Simulation summary

According to r2SCAN, TiV₃Ga₂ (space group C2/m) has a plasma frequency of 1.51 eV, a rms Fermi velocity of 1.59 ×10⁵ m/s, a resistivity times mean free path of 36.9 ×10⁻¹⁶ Ω m², a lowest plasma frequency of 1.29 eV, a highest plasma frequency of 1.68 eV and a resistivity times mean free path along best axis of 31.7 ×10⁻¹⁶ Ω m².
According to HSE06, TiO₂ (titanium(IV) oxide) (space group P3̄1m) has a calculated band gap of 3.4 eV. When TiO2 (anatase, I41/amd) is measured, the band gap is 3.2 eV.
At the r2SCAN level, beta-Ca₃Al₂N₄ shows a shear modulus of 76 GPa and a Young's modulus of 188 GPa.
According to r2SCAN, Ni₇SnAs₂ (space group I4/mmm) has a field gradient Vzz (Sn) of -3.16 ×10²¹ V/m², a field gradient's asymmetry (Sn) of 0.00, a field gradient Vzz (As) of 2.31 ×10²¹ V/m², a field gradient's asymmetry (As) of 0.00, a quadrupole coupling size (As) of 17.4 MHz and a highest NQR line (As) of 8.69 MHz.
According to r2SCAN, AgScP₂O₇ (space group C2) (at 300 K) has a lattice thermal conductivity (a) of 2.7 W/(m K).
At the r2SCAN level, Ru₂CuAl₃ (space group Cmmm) shows an absorption of a small sphere in water (400 to 700 nm) of 18 μm²/μm³ and an absorption of a small sphere in water (700 to 1350 nm) of 5.5 μm²/μm³.
At the r2SCAN level, Zr₂Rh₂Au (space group P4/mbm) shows a mean interband ε2 from 800 to 2500 nm of 44.
According to HSE06, a N-on-O substitution in ZrSiO₄ (zirconium(IV) silicate) (space group I4₁/amd) (remark: shallow levels aren't counted) has a lowest stable charge of -1 e.
At the r2SCAN level, Ca5Ag4 (space group C2/m) shows a colour CIELAB (L*) of 87, a colour CIELAB (a*) of -1, a colour CIELAB (b*) of 4 and a colour CIELAB (C*) of 4.
At the r2SCAN+rVV10 level, La2CoZnSb (space group P4/mmm) shows an interband ε2 (3 eV) of 17 and an interband ε2 (5 eV) of 8.1.
At the r2SCAN level, Ba₂Pd₆InSi (space group R3̄m) shows a quadrupole coupling size (Pd) of 143 MHz, a highest NQR line (Pd) of 39.3 MHz, a field gradient Vzz (In) of -25.3 ×10²¹ V/m², a field gradient's asymmetry (In) of 0.00, a quadrupole coupling size (In) of 472 MHz and a highest NQR line (In) of 78.7 MHz.
According to HSE06, Ag₂In₄Ni₂Bi₃Sb (space group C2) has a formation energy of 0.0 eV/atom.
According to r2SCAN+rVV10 with HSE06 band edges, Fm-3m AgBr(110) on Cmc21 BaZnF4(010) has a valence offset (film less substrate) of 3.54 eV and a conduction offset (film less substrate) of -1.68 eV.
According to HSE06, K₂CeInCl₈ (space group P2/m) has a calculated band gap of 3.8 eV.
According to r2SCAN+rVV10, the fcc Ag(100)/orthorhombic PbO(100) interface (remark: this method failed a lab check: work of separation) has a work of separation of 0.668 J/m².
According to r2SCAN+U, SrCeInCl₆ (space group P3̄1c) has a mean Bader basin volume (Sr) of 19.2 Å³, a mean Bader basin volume (Ce) of 20.3 Å³, a mean Bader basin volume (In) of 33.6 Å³ and a mean Bader basin volume (Cl) of 38.0 Å³.
According to r2SCAN, YCo₂Ge₂ (space group I4/mmm) (no spin) has a density of 7.53 g/cm³ and a states at Fermi level of 0.467 per eV per atom.
At the r2SCAN level, Fe3Ni2 (space group Pmna) shows a states at the Fermi level of 0.62 per eV per atom.
According to r2SCAN, Ag₂ZnAuF₆ (space group P1̄) has a field gradient Vzz (Ag) of -8.48 ×10²¹ V/m², a field gradient Vzz (Zn) of -6.57 ×10²¹ V/m², a field gradient's asymmetry (Zn) of 0.20, a quadrupole coupling size (Zn) of 19.4 MHz and a highest NQR line (Zn) of 5.77 MHz.
At the r2SCAN level, La₆AuGa (space group I4/mmm) shows a field gradient Vzz (Ga) of -2.93 ×10²¹ V/m², a field gradient's asymmetry (Ga) of 0.00, a quadrupole coupling size (Ga) of 12.1 MHz and a highest NQR line (Ga) of 6.06 MHz.
According to r2SCAN, TiTaAlC (space group P-6m2) has an interband ε2 (0.5 eV) of 29, an interband ε2 (0.75 eV) of 31, an interband ε2 (1 eV) of 32, an interband ε2 (1.25 eV) of 30, an interband ε2 (1.5 eV) of 23 and an interband ε2 (2 eV) of 15.
At the PBEsol level, HfNiP (space group P-6m2) (+1.2% biaxial strain in the (0001) plane) shows a lowest optical phonon at the zone centre (negative if imaginary) of 134.3 cm⁻¹.
According to r2SCAN with HSE06 band edges, Ba on the Bi site in BaBi₂B₄O₁₀ (space group P2₁/c) (site 4e at 0.27 0.65 0.63) (remark: further charges may be stable) has a zero phonon line (electron capture at charge 0) of 3.46 eV, a relaxation energy (electron capture at charge 0) of 1.24 eV, a mean phonon energy (electron capture at charge 0) of 86 meV, a classical barrier to nonradiative capture (electron capture at charge 0) of 1.01 eV, an emission peak if radiative (electron capture at charge 0) of 2.23 eV and an emission width at 300 K (electron capture at charge 0) of 0.80 eV.
At the r2SCAN level, LiBaAgGeS₄ (space group I4̄) (at 300 K) shows a lattice thermal conductivity (a) of 1.1 W/(m K), a lattice thermal conductivity (b) of 1.1 W/(m K) and a lattice thermal conductivity (c) of 1.1 W/(m K).
According to PBEsol, NiCu₅ (space group C2/m) has a density of states within about 0.4 eV of the Fermi level of 0.457 states/eV per atom.
At the r2SCAN + spin-orbit coupling level, Y₄Te₂SeS₄ (space group C2/m) shows a undoped conductivity over relaxation time (900 K) of 0.00082 ×10¹⁸ per Ω m s.
According to r2SCAN+rVV10 with HSE06 band edges, interstitial Te in BiSbTe3 (space group P2/m) has a zero phonon line (electron capture at charge +4) of 0.38 eV, a relaxation energy (electron capture at charge +4) of 0.07 eV, an emission peak if radiative (electron capture at charge +4) of 0.31 eV and an emission width at 300 K (electron capture at charge +4) of 0.14 eV.
At the r2SCAN+rVV10 level, the tetragonal TaAs(101)/monoclinic Y₂S₃(101̄) interface (remark: this method failed a lab check: work of separation) shows a work of separation of 0.89 J/m².
At the r2SCAN+rVV10 level, RbBeP (space group Pnma) shows an electrons per atom (filled shells, Rb 4p) of 6.0, a band centre from the valence band top (filled shells, Rb 4p) of -11.50 eV, an electrons per atom (filled shells, P 3p) of 4.1 and a band centre from the valence band top (filled shells, P 3p) of -1.74 eV.
According to r2SCAN+U, LaMnO₄ (space group I4₁/amd) has a field gradient Vzz (La) of -4.15 ×10²¹ V/m², a field gradient's asymmetry (La) of 0.00, a quadrupole coupling size (La) of 20.7 MHz, a highest NQR line (La) of 4.43 MHz, a field gradient Vzz (Mn) of -4.51 ×10²¹ V/m² and a field gradient's asymmetry (Mn) of 0.00.
At the PBEsol level, InGa3NAs3 (space group Pm) (+3% biaxial strain in the (010) plane) shows a lowest optical phonon at the zone centre (negative if imaginary) of 56.04 cm⁻¹.
According to r2SCAN, KGaO₂ (potassium metagallate) (space group Pbca) has a distance to the next valence band of 0.00 eV.